Simulation summary

According to r²SCAN-L, V2Fe (P-3m1) (at 5 GPa) has an atomic volume of 12 Å^3/atom.
According to DFT (PBEsol), tetragonal Lu2Ba3Se6 (I4/mmm) has an atomic volume of 32 Å^3/atom.
When FeK2Ge3Se8 (P21) is measured, the volume is 28.22 Å³/atom (153 K, diffraction). According to DFT (PBEsol), monoclinic FeK2Ge3Se8 (P21) has an atomic volume of 28 Å^3/atom.
Experimentally, unstrained HgCN2 (P21/c) has a volume of 15.25 Å³/atom (diffraction). At the r²SCAN+rVV10 level, monoclinic HgCN2 (mercury(II) cyanamide) (P21/c) ((010) in-plane biaxial strain of +3%) shows an atomic volume of 16 Å^3/atom.